| formula | space group | system | functional | remark | result | experiment |
|---|---|---|---|---|---|---|
| WS2, doped with 10^19.6 cm⁻³ Nb, grown at 1050 °C with anion share 0.6 | - | - | r2SCAN | in holes, at the solubility limit | log₁₀(doping limit/cm⁻³) 20.72 | - |
| trigonal Cs2Ag3Cl | P-3m1 | wavelength: 633, thickness: 10 | r²SCAN | - | plasma energy (minimum over polarisation directions) 0.36 eV; width of the transparency window above the lowest plasmon 0.42 eV; power reflection coefficient at 633 nm 64 %; −ε′/ε″ (633 nm) 1.08; CIE L* 80; colour coordinate a* -4 | - |
| orthorhombic Li2MnTeSe | I212121 | - | HSE | - | theoretical E_gap 3.2 eV | - |
| monoclinic Ag3Ta5S12 | Cm | - | r²SCAN | - | formation energy -0.9 eV per atom | - |
| triclinic TlGaSn2Te6 | P1 | - | r2SCAN+rVV10 | - | density ρ 5.87 g/cc; energy relative to the most stable decomposition products 47 meV atom⁻¹; cohesive energy 2.98 eV per atom | - |
| pyrochlore cadmium pyroniobate | - | - | r²SCAN | - | total magnetic moment per atom 0.0 Bohr magnetons per atom | - |
| 3R-MoS2 | R3m | sheet, 4 layers | PET-OMat-S+D3(BJ) (machine-learned potential) | - | cleaving energy 0.5 J/m^2 | - |
| hexagonal copper manganese arsenide | P-62m | transition: Néel | PBE force theorem | - | force-theorem Weiss temperature -1433 K | - |
| B1 lithium chloride | - | - | GGA-PBEsol | - | Poisson's ratio from the Hill-averaged bulk and shear moduli 0.224; polycrystalline longitudinal sound velocity 5.546 km s⁻¹; transverse elastic wave velocity in the polycrystal 3.306 km s⁻¹; θ_D from the mean sound velocity 430.4 K | Poisson's ratio 0.244 (single crystal, 300 K), longitudinal speed of sound 5.256 km/s (rock salt, 295 K, Hill average of single-crystal constants, ultrasonic pulse), transverse speed of sound 3.058 km/s (298 K), Debye temperature 422 K (calorimetric, low-temperature limit) |
| trigonal BaBe2(PO4)2 | P-3 | - | r²SCAN | - | density ρ 3.48 g/cc; energy relative to the most stable decomposition products -59 meV atom⁻¹; cohesive energy 5.94 eV per atom | BaBe2(PO4)2 (minjiangite, P6/mmm): density 3.49 g/cm³ (single crystal, calculated from X-ray cell) |
| orthorhombic VCl2·H2O | Cmcm | - | r2SCAN+rVV10 | - | volume 16 Å³/atom | - |
| rhombohedral Ra2NiFeO6 | R-3m | - | r²SCAN | the magnetic order is undecided | max. atomic moment 2.32 μB; spontaneous magnetization 0.35 T; energy by which FM order is favored over the best competing order 0.0 meV per magnetic atom | - |
| BaCa | P4/mmm | - | r²SCAN | - | formation energy 0.0 eV per atom | - |
| TaNb2O3 | P42/mmc | - | r2SCAN, from the Fermi surface | - | average plasma frequency 4.99 eV | - |
| tetragonal MoCrBH | P4/mbm | - | r²SCAN | - | volume 9 Å³/atom | - |
| Mg2GaN | P63/mmc | - | r2SCAN+rVV10 | - | photon-energy span of the hyperbolic band 1.53 eV; chroma C* 5; CIE L* 82; colour coordinate a* 1; CIE b* 5; plasma energy (minimum over polarisation directions) 2.77 eV | - |
| Hf2TaC2N | P-3m1 | - | GGA-PBEsol | - | resistivity ρ at 300 K 17 uOhm cm | - |
| wurtzite-stannite Cu2CdSiSe4 | - | - | r2SCAN+rVV10 | - | total magnetic moment per atom 0.0 Bohr magnetons per atom | - |
| rhombohedral TiMoC | R3m | - | r²SCAN | - | density of states within about 0.2 eV of the Fermi energy 0.680 states/eV per atom; average Fermi velocity 2.636 10⁵ m/s; orientationally averaged unscreened plasma frequency 3.217 eV; intraband plasma energy for polarisation parallel to the basal plane 3.105 eV; Drude plasma energy ħω_p along the c axis 3.430 eV; ρ_0λ averaged over transport directions 14.71 10⁻¹⁶ Ω m² | - |
| wurtzite boron phosphide | - | - | GGA-PBEsol | - | lowest zone-center optical phonon frequency (negative if imaginary) 209.6 1/cm; average κ_L at 300 K 432.9 W m-1 K-1; lattice thermal conductivity κ_⊥ (normal to c) at 300 K 465.1 W m-1 K-1; c-axis lattice thermal conductivity at 300 K 368.4 W m-1 K-1; average lattice thermal conductivity of the isotopically pure crystal at 300 K 472.2 W m-1 K-1 | BP (F-43m): thermal conductivity 490 W/(m K) (295 K, time-domain thermoreflectance); BP (cubic, F-43m): thermal conductivity 500 W/(m K) (298 K) |
| tetragonal antimony pentafluoride | I4/m | - | r2SCAN, with polar phonons by Feynman's polaron | - | m_p* (large electron polaron) 2.491 m₀ | - |
| Ti2CuAl | P4/mmm | - | MACE-MPA-0 (machine-learned potential) | - | compression modulus 117 GPa | - |
| hexagonal NaBaP | P-62m | - | r²SCAN | - | high-frequency dielectric constant ε_∞ (r2SCAN) 7.31 | - |
| Sr2GeSe4 | Ama2 | - | GGA-PBE | - | density ρ 4.45 g/cc; energy relative to the most stable decomposition products -10 meV atom⁻¹; cohesive energy 3.80 eV per atom | density 4.66 g/cm³ (orthorhombic, calculated from lattice parameters) |